DFT results

Calculations on HgAg2Rb3Br9 [P-3m1] with r2SCAN+rVV10 yield an E_above_hull of 22 meV/atom, a cohesive energy of 2.59 eV atom⁻¹, a density of states at the Fermi level of 0.22 per eV per atom, an unrenormalized Sommerfeld coefficient γ0 of 8.0 mJ/(mol K²), a density ρ of 4.93 g/cm³ and an E_form (SOC) of -1.059 eV atom⁻¹.
Calculations on PtSc [Pnma] with r2SCAN meta-GGA yield an E_above_hull of 14 meV/atom, a cohesive energy of 6.16 eV atom⁻¹, a density of states at the Fermi level of 0.56 per eV per atom, an unrenormalized Sommerfeld coefficient γ0 of 2.62 mJ/(mol K²), a density ρ of 10.77 g/cm³ and an E_form (SOC) of -1.279 eV atom⁻¹. Experiment gives PtSc (CsCl type, Pm-3m) a Sommerfeld coefficient of 2.64 mJ/(mol K²). Experiment gives PtSc (Pm-3m) a formation enthalpy of -209.6 kJ/mol.
Calculations on TiSnS3 [P21/m] with r2SCAN+rVV10 yield an E_above_hull of 85 meV/atom, a cohesive energy of 4.56 eV atom⁻¹, a density of states at the Fermi level of 0.19 per eV per atom, an unrenormalized Sommerfeld coefficient γ0 of 2.25 mJ/(mol K²), a density ρ of 4.07 g/cm³ and an E_form (SOC) of -1.029 eV atom⁻¹.
With r2SCAN meta-GGA, we obtain for Na2CoTe2F [P-3m1] an E_above_hull of 120 meV/atom, a cohesive energy of 3.26 eV atom⁻¹, a density of states at the Fermi level of 0.15 per eV per atom, an unrenormalized Sommerfeld coefficient γ0 of 2.10 mJ/(mol K²), a density ρ of 5.21 g/cm³ and an E_form (SOC) of -1.205 eV atom⁻¹.
Calculations on Hf3Ti2Al4 [C2/m] with r2SCAN meta-GGA yield an E_above_hull of 114 meV/atom, a cohesive energy of 5.10 eV atom⁻¹, a density of states at the Fermi level of 0.61 per eV per atom, an unrenormalized Sommerfeld coefficient γ0 of 12.87 mJ/(mol K²), a density ρ of 7.50 g/cm³ and an E_form (SOC) of -0.347 eV atom⁻¹.
With r2SCAN meta-GGA, we obtain for V5MoMn4 [P4/mmm] an E_above_hull of 16 meV/atom, a cohesive energy of 4.38 eV atom⁻¹, a density of states at the Fermi level of 0.43 per eV per atom, an unrenormalized Sommerfeld coefficient γ0 of 10.2 mJ/(mol K²) and a density ρ of 7.03 g/cm³.
With r2SCAN meta-GGA, we obtain for Zr2CBi [R-3m] an E_above_hull of 48 meV/atom, a cohesive energy of 6.03 eV atom⁻¹, a density of states at the Fermi level of 0.49 per eV per atom, an unrenormalized Sommerfeld coefficient γ0 of 4.64 mJ/(mol K²), a density ρ of 8.80 g/cm³ and an E_form (SOC) of -0.699 eV atom⁻¹.
With r2SCAN meta-GGA, we obtain for PtFeNb14 [P4/mmm] an E_above_hull of 29 meV/atom, a cohesive energy of 6.38 eV atom⁻¹, a density of states at the Fermi level of 0.74 per eV per atom, an unrenormalized Sommerfeld coefficient γ0 of 28.0 mJ/(mol K²), a density ρ of 9.28 g/cm³ and an E_form (SOC) of -0.102 eV atom⁻¹.
Calculations on RhLaSbO [P4/nmm] with r2SCAN meta-GGA yield an E_above_hull of 0.0 meV/atom, a cohesive energy of 5.74 eV atom⁻¹, a density of states at the Fermi level of 0.52 per eV per atom, an unrenormalized Sommerfeld coefficient γ0 of 4.92 mJ/(mol K²), a density ρ of 7.81 g/cm³ and an E_form (SOC) of -2.049 eV atom⁻¹.
Calculations on Hf4AuC2N [R-3m] with r2SCAN meta-GGA yield an E_above_hull of 37 meV/atom, a cohesive energy of 7.29 eV atom⁻¹, a density of states at the Fermi level of 0.38 per eV per atom, an unrenormalized Sommerfeld coefficient γ0 of 7.28 mJ/(mol K²), a density ρ of 13.87 g/cm³ and an E_form (SOC) of -1.184 eV atom⁻¹.
With r2SCAN meta-GGA, we obtain for Y2Ni12P7 [P-3] an E_above_hull of 7 meV/atom, a cohesive energy of 4.98 eV atom⁻¹, a density of states at the Fermi level of 0.51 per eV per atom, an unrenormalized Sommerfeld coefficient γ0 of 25.2 mJ/(mol K²) and a density ρ of 7.08 g/cm³.
Calculations on YCe5N6 [C2/m] with r2SCAN meta-GGA yield an E_above_hull of 12 meV/atom, a cohesive energy of 6.12 eV atom⁻¹, a density of states at the Fermi level of 0.87 per eV per atom, an unrenormalized Sommerfeld coefficient γ0 of 24.7 mJ/(mol K²) and a density ρ of 7.52 g/cm³.
Calculations on Hf2MoIr [P4/mmm] with r2SCAN meta-GGA yield an E_above_hull of 25 meV/atom, a cohesive energy of 7.00 eV atom⁻¹, a density of states at the Fermi level of 0.67 per eV per atom, an unrenormalized Sommerfeld coefficient γ0 of 6.36 mJ/(mol K²), a density ρ of 15.28 g/cm³ and an E_form (SOC) of -0.636 eV atom⁻¹.
With r2SCAN meta-GGA, we obtain for CuSeF [P2/m] an E_above_hull of 91 meV/atom, a cohesive energy of 3.33 eV atom⁻¹, a density of states at the Fermi level of 0.41 per eV per atom, an unrenormalized Sommerfeld coefficient γ0 of 2.91 mJ/(mol K²) and a density ρ of 5.78 g/cm³.
Calculations on V12AlGe3 [Pmmm] with r2SCAN meta-GGA yield an E_above_hull of 26 meV/atom, a cohesive energy of 4.79 eV atom⁻¹, a density of states at the Fermi level of 1.18 per eV per atom, an unrenormalized Sommerfeld coefficient γ0 of 44.5 mJ/(mol K²) and a density ρ of 6.59 g/cm³.
With r2SCAN meta-GGA, we obtain for PdCo3 [P-6m2] an E_above_hull of 91 meV/atom, a cohesive energy of 4.49 eV atom⁻¹, a density of states at the Fermi level of 0.81 per eV per atom, an unrenormalized Sommerfeld coefficient γ0 of 7.64 mJ/(mol K²) and a density ρ of 9.83 g/cm³.